Simulation summary

We ran HSE06 hybrid DFT on BaSrCa2O2Te2 (P3m1) (+1.2% biaxial strain in the (0001) plane) and found that its computed energy gap is 2.90 eV.

We ran HSE06 hybrid DFT on SrEuZnN2 (I4mm) and found that its computed energy gap is 0.30 eV.

When ordered SnS<sub>0.2</sub>Te<sub>0.8</sub> (Imm2, #44) (at 8 GPa) is calculated with SG4, the computed energy gap is 0.00 eV.

We ran rev-vdW-DF2 on Br<sub>3</sub>CsK<sub>2</sub> (Immm, #71) (at 4 GPa) and found that its computed energy gap is 4.52 eV.

When Ge6TeSe3S2 (P1) is calculated with DFT (PBEsol), the computed energy gap is 0.18 eV.

We ran HSE06+D3 on MoS<sub>2</sub> (P6<sub>3</sub>/mmc, #194) and found that its computed energy gap is 1.23 eV.

When wurtzite CdO (P63mc) (+4.5% biaxial strain in the (10-10) plane, other dimensions held) is calculated with HSE06 hybrid DFT, the computed energy gap is 1.02 eV. Experiment gives unstrained CdO (Fm-3m) an optical gap of 2.2 eV.

When ordered MgTe<sub>0.25</sub>Se<sub>0.75</sub> (Pm-3m, #221) (-2% biaxial strain in the (111) plane) is calculated with mBEEF, the computed energy gap is 1.82 eV.

When NaBeGaCl4 (P21/m) is calculated with HSE06 hybrid DFT, the computed energy gap is 5.14 eV.

When Nowotny–Juza LiNZn is calculated with HSE06 hybrid DFT, the computed energy gap is 1.90 eV. Experimentally, it has a band gap of 1.91 eV (at an unstated temperature).

We ran r2SCAN meta-GGA on CuF<sub>2</sub>LiNaO (P2<sub>1</sub>/m, #11) and found that its computed energy gap is 1.64 eV.

We ran HSE06 hybrid DFT on AgGaMgSe<sub>3</sub> (Cm, #8) and found that its computed energy gap is 1.30 eV.

When MgPdCm2O6 (P21/c) is calculated with HSE06 hybrid DFT, the computed energy gap is 3.20 eV.

We ran HSE06 hybrid DFT on BaCu<sub>2</sub>Se<sub>2</sub>SiTe<sub>2</sub> (C2, #5) and found that its computed energy gap is 1.86 eV.

We ran r2SCAN meta-GGA on CaF<sub>12</sub>K<sub>4</sub>Zn<sub>3</sub> (Im-3m, #229) and found that its computed energy gap is 5.20 eV.

When ScSe<sub>2</sub> (Pnma, #62) is calculated with r2SCAN meta-GGA, the computed energy gap is 1.08 eV.